Task: estimate the PBEsol result for Ba4GeS5 (I4) (2 GPa) (remark: without LO-TO splitting).
Answer: highest zone-center phonon 282 cm-1

Task: estimate the r²SCAN result for dysprosium phosphide (DyP5) (P21/m) (remark: without LO-TO splitting).
Answer: highest zone-center phonon 507 cm-1

Task: estimate the HISS result for potassium gallium hydride (K2GaH5) (P4/mmm) (at the lattice parameters of K2AlH5) (remark: without LO-TO splitting).
Answer: highest zone-center phonon 1524 cm-1

Q: What does PBEsol give for barium titanium vanadium oxide (BaTiV2O8) (P-3m1) (remark: without LO-TO splitting)?
A: The highest zone-center phonon is 975 cm-1.

Q: What does SevenNet-l3i5 (machine-learned potential) give for magnesium tin sulfide (MgSn3S4) (R-3m) (remark: without LO-TO splitting)?
A: The highest zone-center phonon is 257 cm-1.

Q: What does r²SCAN+U+rVV10 give for MnN2F4 (C2/m) (remark: without LO-TO splitting)?
A: The highest zone-center phonon is 2420 cm-1.

Task: estimate the r²SCAN+rVV10 result for sulvanite Cu3NbTe4 (P-43m) (remark: without LO-TO splitting).
Answer: highest zone-center phonon 264 cm-1

Q: What does r²SCAN give for potassium bismuth telluride (K3BiTe4) (I-43m) (remark: without LO-TO splitting)?
A: The highest zone-center phonon is 149 cm-1.

Q: What does r²SCAN+rVV10 give for cesium tantalum sulfide (Cs3TaS4) (Pnma) (remark: without LO-TO splitting)?
A: The highest zone-center phonon is 443 cm-1.

In the lab, Bi2Te2Se (R-3m) shows a highest zone-centre phonon of 157.7 cm⁻¹ (8 K, Raman scattering).
Task: estimate the GFN1-xTB (tight binding) result for tetradymite-type Bi2Te2Se (R-3m) (remark: without LO-TO splitting).
Answer: highest zone-center phonon 178 cm-1

Task: estimate the HSE06 result for Ni2PdIn (P4/mmm) (remark: doubtful: it relaxed to a cell whose proportions differ from the given one's by over 8%; without LO-TO splitting).
Answer: highest zone-center phonon 213 cm-1

Q: What does r²SCAN give for titanium germanide (Ti2Ge) (I4/mcm) (at the lattice parameters of Hf2Ge) (remark: without LO-TO splitting)?
A: The highest zone-center phonon is 250 cm-1.

Q: What does r²SCAN give for intermetallic Ta7Cr (Cmmm) (remark: without LO-TO splitting)?
A: The highest zone-center phonon is 216 cm-1.

Task: estimate the r²SCAN+U result for calcium tungsten oxide (Ca2W3O8) (Cm) (remark: without LO-TO splitting).
Answer: highest zone-center phonon 741 cm-1

Task: estimate the MACE-MPA-0 (machine-learned potential) result for AuAlGeSe4 (I-4) (remark: without LO-TO splitting).
Answer: highest zone-center phonon 317 cm-1

Task: estimate the PBEsol result for copper germanide (Cu5Ge) (C2/m) (remark: without LO-TO splitting).
Answer: highest zone-center phonon 238 cm-1